Computed values

Ga2Al4O9 (space group P-3c1) by r²SCAN+rVV10 => elastic shear modulus 142 GPa, Young's modulus of elasticity 359 GPa
Tl2Mn2SnSe6 (space group C2/m) by DFT-HSE06 => calculated energy band gap 0.00 eV
V3Sn (space group Cmcm) by DFT-r2SCAN => volume 15.5 Å³ per atom; vs measured: V3Sn (Pm-3n): volume 14.99 Å³/atom (diffraction)
melt-quenched amorphous Ni25Ta38Ti37 by DFT-r2SCAN (remark: a learned potential made the glass) => dens. 10.6 g/cm3
Zr6Pt7Ga16 (space group Fm-3m) by DFT-r2SCAN => average Bader volume of Zr 15.5 Å3, average Bader volume of Pt 22.0 Å3, average Bader volume of Ga 14.6 Å3
Ga2AlTe3 (space group C2/m) by PET-OMat-S+D3(BJ) (machine-learned potential) => ΔEf -0.32 eV per atom
WSe3 (space group Im-3), -3% equibiaxial strain in (001) by DFT (LDA) => calculated energy band gap 0.00 eV
Ag2GeTe2S (space group Cmc21), at a pressure of 1 GPa by B1WC => calculated energy band gap 0.78 eV
Nb3Se4 (space group P63/m) by DFT-r2SCAN => mean coefficient of linear thermal expansion at 1000 K 10.0 ppm/°C, mean coefficient of linear thermal expansion at 1300 K 10.2 ppm/°C
ZrPdAgZn (space group F-43m) by DFT-r2SCAN => interband part of Im ε(ω) at a photon energy of 3 eV 10, interband part of Im ε(ω) at a photon energy of 5 eV 12
amorphous Si86N14 at 2.564 g/cm³ by r²SCAN+rVV10 (remark: a learned potential made the glass; this method failed its lab check; its conductivities tend to be low) => diffuson thermal conductivity (Allen-Feldman) at 300 K 0.797 W/(m K), α(300 K) 0.433 mm²/s
Cs4Li4Te3Se (space group I4mm) by optB88-vdW (remark: doubtful: it includes the strain energy of another functional's geometry) => ΔEf -1.21 eV per atom
PbHgTe2 (space group P4/mmm) by vdW-DF2 => calculated energy band gap 0.00 eV
Y3InO6 (space group R-3), V(Y) defect by r²SCAN with HSE06 band edges => (+2/+1) double donor level above the valence band 0.90 eV, (+2/+1) double donor level below the conduction band 4.30 eV, (+1/0) donor level above the valence band 1.13 eV, (+1/0) donor level below the conduction band 4.07 eV, (−2/−3) triple acceptor level above the valence band 2.29 eV, (−2/−3) triple acceptor level below the conduction band 2.91 eV
NaPb2IO6 (space group P21/c) by DFT-r2SCAN => B/G ratio 2.35, longitudinal speed of sound 3.62 km s⁻¹, shear wave velocity 1.89 km s⁻¹, average speed of sound 2.11 km s⁻¹, Debye temperature 260 K, κL,min 0.70 W/(m K)
Pt4Cu3 (space group R3) by DFT-HSE06 => minimum optical phonon frequency ω_min at the Γ point (imaginary modes negative) 92.26 cm⁻¹
Nb4ZnSnC2 (space group P-6m2) by DFT-r2SCAN => Nb-4d N(EF) per eV per Nb atom 0.84, Zn-3d N(EF) per eV per Zn atom 0.027, Sn-5s N(EF) per eV per Sn atom 0.044, Sn-5p N(EF) per eV per Sn atom 0.27, C-2p N(EF) per eV per C atom 0.085
Sr3La3ScSe8 (space group R-3m) by r²SCAN+rVV10 => elastic shear modulus 30.1 GPa, Young's modulus of elasticity 76.1 GPa, Poisson ratio 0.26, mass per unit volume 5.00 g/cm3, bulk modulus of elasticity 53.4 GPa, universal elastic anisotropy (AU) 1.3
interfacial sulfur impurity on silicon lattice sites, NiSi2(001) on Si(001), incorporated dose: 1.69x10^14 at/cm2 by DFT-HSE06 (remark: a lone dopant may differ; an idealized interface; the same calculation in r2SCAN failed its lab check) => energy on the substitutional site in the interior of Si relative to the main interface site 0.83 eV, substitutional impurity energy in the third atomic plane of silicon, referenced to the principal interface site 0.37 eV, interfacial interstitial energy relative to the main interface site -0.06 eV, dopant energy on the Si lattice site in the second NiSi2 atomic layer from the interface, relative to the primary interface site 0.00 eV, site energy when replacing silicon in the interior of NiSi2, with the main interface site taken as zero 0.69 eV
KLaS2 (space group R-3m), K(La) defect by r²SCAN+rVV10 with HSE06 band edges => (−1/−2) double acceptor level above the valence band 1.14 eV, (−1/−2) double acceptor level below the conduction band 2.35 eV
Ag2Al2Se2TeS (space group P1) by CAM-B3LYP => calculated energy band gap 4.97 eV
Mg3Cd3S4Te2 (space group P3m1) by DFT-r2SCAN (remark: without LO-TO splitting) => ω_max(Γ) 387 cm⁻¹
Hf4NbC4 (space group I4/m), -3% equibiaxial strain in (001) by OFR2 => DOS within ~0.2 eV of EF 0.441 states/eV per atom
WGaAl4 (space group P6322) by DFT-r2SCAN => number of 3p electrons per aluminum atom in filled states 2.0, DOS-weighted average of E − EF over occupied Al 3p states -4.71 eV
VSn2PtS7Te (space group Cm) by DFT-PBEsol => DOS within ~0.4 eV of EF 0.432 states/eV per atom, spin polarization near the Fermi level 41.20 %, highest spin magnetic moment among all atomic sites 1.169 μB, energy of mixing ΔE_mix (reference states: Sn3PtS7Te and V3PtS7Te, both in space group R3m) 52.72 meV/atom
Ag2CuAl3 (space group Pm) by BEEF-vdW => DOS within ~0.2 eV of EF 0.338 states/eV per atom
Sc4CoRh3 (space group P4/mmm) by DFT-r2SCAN => hyperbolic bandwidth 0.00 eV, mean imaginary dielectric constant ε₂ due to interband transitions at wavelengths of 800 to 2500 nm 40
SrYIn (space group P4/nmm) by DFT-r2SCAN => main component Vzz of the EFG tensor at In 9.20 ×10²¹ V/m², EFG asymmetry parameter η at the In site 0.00, absolute value of the nuclear quadrupole coupling constant of indium 172 MHz, highest In NQR frequency 28.6 MHz
L21 MgNi2Sn by DFT-r2SCAN => calculated energy band gap 0.00 eV
glassy Ti0.5Al0.2Te0.3O1.9 by r²SCAN+rVV10 (remark: a learned potential made the glass; this method failed its lab check; its conductivities tend to be low) => diffuson thermal conductivity (Allen-Feldman) at 300 K 0.845 W/(m K), α(300 K) 0.365 mm²/s
BaBiO2Cl (space group Cmcm) by DFT-HSE06 => calculated energy band gap 4.34 eV; vs measured: band gap 3.71 eV (powder, UV-vis diffuse reflectance)
CaCd2Br6 (space group C2/m) by r²SCAN+rVV10 => exfoliation energy per unit area 11.5 meV/Å², energy per atom required to isolate a layer from the bulk 54 meV/atom, monolayer ionization energy 7.68 eV, monolayer electron affinity 3.59 eV